compound, symmetry, case, experiment, method, remark, result
SnSi₇, R3, -, -, PET-MAD-S 1.6 (machine-learned potential), -, lowest optical-branch frequency at the BZ center (negative for an imaginary mode) 103.0 cm⁻¹
W (tungsten), Im3̄m, "(001) biaxial strain, ε = -3%", -, r2SCAN meta-GGA, -, "basal-plane resistivity scaling figure of merit (ρ_0λ) 7.763 10⁻¹⁶ Ω m²; bulk resistivity × MFP, c direction 7.994 10⁻¹⁶ Ω m²; strain energy 55.62 meV/atom; average of the two in-plane principal stresses (tension taken as positive) -20.11 GPa"
Sn₂KBr₅, I4/mcm, -, -, HSEsol, -, magnetic moment 0.0 μ_B/atom
VTaNbC₂, R3m, -, -, GGA-PBEsol, -, lowest optical-branch frequency at the BZ center (negative for an imaginary mode) 121.0 cm⁻¹; phonon resistivity ρ_ph perpendicular to c at T = 300 K 17.65 uOhm cm; 300 K lattice-scattering resistivity along c 13.74 uOhm cm; electron-phonon coupling constant λ 0.370; conduction-electron mean free path at 300 K 8.234 nm
BeSb₂, P3̄m1, -, -, isotropic Eliashberg theory in PBEsol, -, superconducting critical temperature T_c from the isotropic Eliashberg equations 0.0 K
BiAuSr₂, Fm3̄m, -, -, r2SCAN+rVV10, -, mass per unit volume 7.80 g/cc; energy above the convex hull of competing phases 39 meV/atom; atomisation energy per atom 3.53 eV per atom
PbSb₂O₆ (lead metaantimonate), P3̄1m, -, volume 14.49 Å³/atom (diffraction), PET-OMAD-S (machine-learned potential), -, V/N 15 Å³ per atom
Nb2GaSb3, P-4m2, -, -, r2SCAN meta-GGA, -, "ρ_ph(300 K) along the best-conducting direction (r2SCAN) 47.19 uOhm cm; ρ_max/ρ_min over crystal directions in r2SCAN 1.79; ρ_ph(77 K) from Ziman's formula with r2SCAN 8.22 uOhm cm; r2SCAN phonon-limited TCR at 300 K 0.365 % per K; τ_Drude (300 K, r2SCAN) 26.4 fs; unscreened plasma frequency ω_p from the r²SCAN functional 1.83 eV"
fluorite-type Ga₂Pt, -, at the lattice parameters of PtAl₂, "unstrained Ga2Pt (CaF2 type, Fm-3m): band gap 0 eV (a metal, no gap)", GGA-PBEsol, -, calculated energy gap 0.0 eV
InGaP2, P3m1, -, InGaP2 (phase not stated): band gap 1.83 eV (p-type), GW (G0W0@PBE), -, calculated energy gap 1.4 eV
In₂BaTl₂I₆, I4/mmm, -, -, r2SCAN+rVV10, -, mass per unit volume 5.85 g/cc; atomisation energy per atom 2.88 eV per atom
PtSr₄O₆, R3̄c, -, volume 14.81 Å³/atom (diffraction), r2SCAN meta-GGA, -, V/N 15 Å³ per atom
C, Fmmm, "sheet, 5 layers", -, DFT-LDA, doubtful, cleaving energy 0.2 J m-2
BaMnCoP2, Cmme, -, -, r2SCAN meta-GGA, -, formation energy -0.9 eV per atom
K₃Na(SO₄)₂ (tripotassium sodium disulfate), P3̄m1, -, density 2.65 g/cm³ (glaserite), r2SCAN meta-GGA, -, mass per unit volume 2.73 g/cc; energy above the convex hull of competing phases -4 meV/atom; atomisation energy per atom 4.34 eV per atom
RhCuBa₂N₂, Pmmm, -, -, r2SCAN meta-GGA, -, V/N 20 Å³ per atom
Pd₂LuSi₂, I4/mmm, -, -, DFT-LDA, -, density of states within about 0.2 eV of the Fermi energy 0.492 states/eV per atom
CuGe2P2, I41/amd, -, -, r2SCAN meta-GGA, -, magnetic moment 0.0 μ_B/atom
ScCa₂AsO₆, R3̄, -, -, HSE06 hybrid DFT, -, calculated energy gap 5.6 eV
AlIn₃Sc₂N₆, P3m1, "Hg at the In position (site 2 of 3), doped with 16.7% mercury", -, MS2, -, calculated width of the largest electronic gap close to E_F 0.795 eV; calculated energy separation between the highest filled and lowest empty states 0.000 eV
HgBaS₂, Pmc2₁, -, "volume 27.86 Å³/atom (296 K, diffraction)", r2SCAN+rVV10, -, V/N 28 Å³ per atom
Heusler InCu₂Ti, Fm3̄m, -, -, PET-OMAD-S (machine-learned potential), -, polycrystalline shear modulus in the Voigt-Reuss-Hill approximation 43.69 GPa; isotropic Young's modulus in the Voigt–Reuss–Hill (VRH) scheme 117.4 GPa; c11 148.5 GPa; c12 113.1 GPa; c44 78.75 GPa; polycrystalline Poisson's ratio ν (Hill average) 0.343
In₆Se₃Te₂S, Cm, "two-dimensional crystal, 2-layer", -, PBE+D3(BJ), -, cleaving energy 0.3 J m-2
SbMnO3, I4mm, -, -, DFT-LDA, doubtful: it includes the strain energy of another functional's geometry, formation energy -1.5 eV per atom